Calculated properties

Cu2ZnGa2S5 (space group C2221), no spin by r2SCAN meta-GGA -> formation energy per atom -0.76 eV/atom
trigonal NdTbO3 (neodymium terbium oxide) (space group P3m1), compare: mixture by RPBE against the same mixture -> E_RPBE(compound) − E_RPBE(competing-phase mixture) 72 meV atom⁻¹
rhombohedral RhSn4 intermetallic (space group R-3m) by DFT (PBE) -> mass density 7.62 g/cm³, decomposition energy (negative if stable) 79 meV atom⁻¹, energy of cohesion 3.86 eV/atom, DOS at the Fermi level 0.61 per eV per atom
Na2CdGe2S6 (space group Cc) by r2SCANh -> formation energy per atom -0.84 eV/atom
orthorhombic Sc2Cr3Si4 (scandium chromium silicide) (space group Pnma) by DFT (PBEsol) -> volume 13.7 Å³/atom
orthorhombic PSF3 (space group Pnma) by r2SCAN+D3 -> theoretical E_gap 5.25 eV
rhombohedral Zn4SI6 (space group R3) by r2SCAN+rVV10 -> volume 31.8 Å³/atom
maldonite (Au2Bi), at 6 GPa by PET-OMAD-S (machine-learned potential) -> polycrystalline longitudinal elastic wave velocity vl 3.440 km/s, vt (polycrystal) 1.409 km/s, Debye temperature (elastic) 175.2 K; vs measured: Au2Bi (cubic Laves phase, Fd-3m) at ambient pressure: Debye temperature 153 K (single crystal, calorimetric, low-temperature heat capacity)